With hybrid DFT (HSE06), we obtain for MgZn₂O₃ (I4/mmm, tetragonal) (+1.6% biaxial strain parallel to (001), zero out-of-plane strain) a theoretical band gap of 3.18 eV. In experiments on MgZn2O3 (alloy, P63mc), the band gap is 3.99 eV (film, optical transmission).
Calculations on ZrS₃ (Cmcm, orthorhombic) (under 4.5 GPa) with HSE06+D3(BJ) yield a theoretical band gap of 1.56 eV. Experiment gives ZrS3 (monoclinic, P21/m) at ambient pressure an optical gap of 2.17 eV (single crystal, optical transmission).
With hybrid DFT (HSE06), we obtain for NaLiZrSe₃ (C2/m, monoclinic) (+1.6% biaxial strain parallel to (001), zero out-of-plane strain) a theoretical band gap of 2.01 eV.
With DSH, we obtain for InAlSb₂ (P3m1, trigonal) a theoretical band gap of 0.99 eV.
Calculations on Ti2Ga3Al4 (C2/m) with DFT (r2SCAN) yield a theoretical band gap of 0.00 eV.
With hybrid DFT (HSE06), we obtain for NbV₂Se₄S₂ (P3m1, trigonal) a theoretical band gap of 0.00 eV.
Calculations on InVO₄ (Pnc2, orthorhombic) with hybrid DFT (HSE06) yield a theoretical band gap of 3.69 eV.
With hybrid DFT (HSE06), we obtain for RbTlMnBr₄ (P2₁/m, monoclinic) a theoretical band gap of 4.64 eV.
With r2SCAN+U, we obtain for NaCo(HCO₂)₃ (C2, monoclinic) a theoretical band gap of 3.69 eV.
With HSE06+D3(BJ), we obtain for GaS (C2/m, monoclinic) a theoretical band gap of 2.76 eV. Experiment gives GaS (P63/mmc) a band gap of 2.53 eV.
With hybrid DFT (HSE06), we obtain for WNi₆Zn (P4/mmm, tetragonal) (biaxially strained by -1% in the (001) plane) a theoretical band gap of 0.00 eV.
With hybrid DFT (HSE06), we obtain for Tl₄La₃NpS₈ (R3̄m, rhombohedral) a theoretical band gap of 2.42 eV.
Calculations on In₃GaP₃Sb (R3m, rhombohedral) (same cell size and shape as In₃GaAs₃Sb) with HISS yield a theoretical band gap of 0.68 eV.
With DFT (r2SCAN), we obtain for SrCaCu₂As₂ (P3̄m1, trigonal) (uniaxial [0001] strain of +1.5%, laterally clamped) (remark: doubtful: the gap is so narrow that the bands may be crossed or inverted) a theoretical band gap of 0.05 eV.
Calculations on Mn4RhAu3 (I4/mmm) with DFT (r2SCAN) (remark: not the ground state; doubtful: it relaxed to a cell whose proportions differ from the given one's by over 8%) yield a theoretical band gap of 0.00 eV.
With hybrid DFT (HSE06), we obtain for Cr₄MoN₃ (P6₃/mmc, hexagonal) (remark: not the ground state; doubtful) a theoretical band gap of 0.00 eV.
Calculations on Rb₃LiPa₂S₆ (C2/m, monoclinic) with r2SCAN+rVV10 yield a theoretical band gap of 0.77 eV.
With AM05+SOC, we obtain for PtCu3 (Pm-3m) a theoretical band gap of 0.00 eV. As measured, it has a band gap of 0 eV (ordered L1_2, metallic, no gap).
Calculations on Ag₈Bi₇CrF₃₂ (C2/m, monoclinic) with r2SCAN0 yield a theoretical band gap of 4.95 eV.
Calculations on MgAl₂SiP₄ (Pmn2₁, orthorhombic) with hybrid DFT (HSE06) yield a theoretical band gap of 2.44 eV.
Calculations on C₆H₂Br₄ (P2₁/c, monoclinic) with DFT (LDA) yield a theoretical band gap of 3.39 eV.
With DFT (r2SCAN), we obtain for Au₃Cd (Pm3̄m, cubic) a theoretical band gap of 0.00 eV.
Calculations on SrPdGe (P6̄m2, hexagonal) with hybrid DFT (HSE06) yield a theoretical band gap of 0.00 eV.
With GW (G0W0 from HSE06), we obtain for AgHg₂GaTe₄ (I4̄2m, tetragonal) a theoretical band gap of 0.76 eV.